Calculations on K2CdGe (Cmcm) (at 3 GPa) with HSE06 hybrid DFT yield a theoretical energy band gap of 0.3 eV. Calculations on Ca3CrN3 (Cmcm) with HSE06 hybrid DFT yield a theoretical energy band gap of 1.6 eV. With TM, we obtain for VPt2S2Se4 (P-3m1) (spins ferromagnetic) a theoretical energy band gap of 0.0 eV. With HSE06 hybrid DFT, we obtain for Rb2MgI2Cl2 (I4/mmm) a theoretical energy band gap of 4.7 eV. Calculations on ordered Sc2Te0.5Se2.5 (C2) (+3.6% uniaxial strain along [100], other dimensions held) with HSE06 hybrid DFT yield a theoretical energy band gap of 1.8 eV. Calculations on Co2NiSi6 (P-3m1) with r2SCAN meta-GGA yield a theoretical energy band gap of 0.0 eV. With PBEsol+SOC, we obtain for Co5Ir (C2/m) a theoretical energy band gap of 0.0 eV. Calculations on K3AgO (Pm-3m) with HSE06 hybrid DFT yield a theoretical energy band gap of 1.4 eV. With DFT-LDA, we obtain for ordered Zn0.5Hg0.5S0.25Se0.75 (P3m1) (+0.8% biaxial strain in the (0001) plane) (remark: doubtful: the gap is so narrow that the bands may be crossed or inverted) a theoretical energy band gap of 0.1 eV. Calculations on Pt4AgCu5 (Pmmm) with HISS yield a theoretical energy band gap of 0.0 eV. Calculations on Rb4U3PuO12 (I4/mmm) with HSE06 hybrid DFT yield a theoretical energy band gap of 2.8 eV. With HSE06 hybrid DFT, we obtain for KEu2Cl7 (P21/c) a theoretical energy band gap of 2.2 eV. With DFT-LDA, we obtain for SbP (P-1) a theoretical energy band gap of 0.0 eV. Calculations on Lu3AuO6 (P-1) (on the lattice of Lu3CuO6) with r2SCAN+rVV10 yield a theoretical energy band gap of 2.4 eV. Calculations on K2IrTe3O12 (C2/m) with HSE06 hybrid DFT yield a theoretical energy band gap of 1.7 eV. With HSE06 hybrid DFT, we obtain for SrPtZn4 (P-6m2) a theoretical energy band gap of 0.0 eV. Calculations on Ce3Au3Sb4 (I-43d) with HSE06 hybrid DFT yield a theoretical energy band gap of 0.9 eV. Experiment gives it a band gap of 0.07 eV (polycrystal, optical reflectivity). Calculations on Mg3Sb2 (P-3m1) with DFT-LDA yield a theoretical energy band gap of 0.1 eV. Experiment gives Mg3Sb2 (P-3m1) a band gap of 0.82 eV (0 K). With PBEsol+DMFT, we obtain for SrPdO3 (P63/mmc) a theoretical energy band gap of 2.6 eV. With HSE06 hybrid DFT, we obtain for ordered Hf0.5Zr0.5Se2 (C2/m) a theoretical energy band gap of 0.9 eV. With HSE06 hybrid DFT, we obtain for Mn3FeAl4 (P4/mmm) (remark: doubtful: it relaxed to a cell whose proportions differ from the given one's by over 8%) a theoretical energy band gap of 0.0 eV. Calculations on C10H22 (P-1) with HSE06 hybrid DFT yield a theoretical energy band gap of 8.1 eV. Calculations on (H3O)HgF3 (R-3) with HSE06 hybrid DFT yield a theoretical energy band gap of 4.3 eV. Calculations on La4SiTe3 (I4/mmm) with HSE06 hybrid DFT yield a theoretical energy band gap of 0.0 eV. With HSE06 hybrid DFT, we obtain for KErTe2 (R-3m) (remark: 4f levels left out) a theoretical energy band gap of 1.9 eV. With r2SCAN+rVV10, we obtain for CsSnI2Br perovskite (P4/mmm) a theoretical energy band gap of 0.3 eV. Measurements on CsSnI2Br (phase not stated) find an optical gap of 1.37 eV (Tauc plot). Calculations on Tl2C2O4 (Pbam) with HSE06 hybrid DFT yield a theoretical energy band gap of 3.4 eV. With HSE06 hybrid DFT, we obtain for Ca2AgCuAs2 (P-6m2) a theoretical energy band gap of 0.6 eV. With HSE06 hybrid DFT, we obtain for the (100) surface of In3N2P (Imm2) (3.7 Å film) a theoretical energy band gap of 2.3 eV. With LDA (VWN), we obtain for Hg4SiGe3Te4 (P3m1) a theoretical energy band gap of 0.0 eV. With r2SCAN+rVV10, we obtain for CuGaGeTe4 (I-4) a theoretical energy band gap of 0.4 eV. Calculations on ordered CsGdSe1.5S0.5 (P3m1) with HSE06 hybrid DFT yield a theoretical energy band gap of 2.6 eV.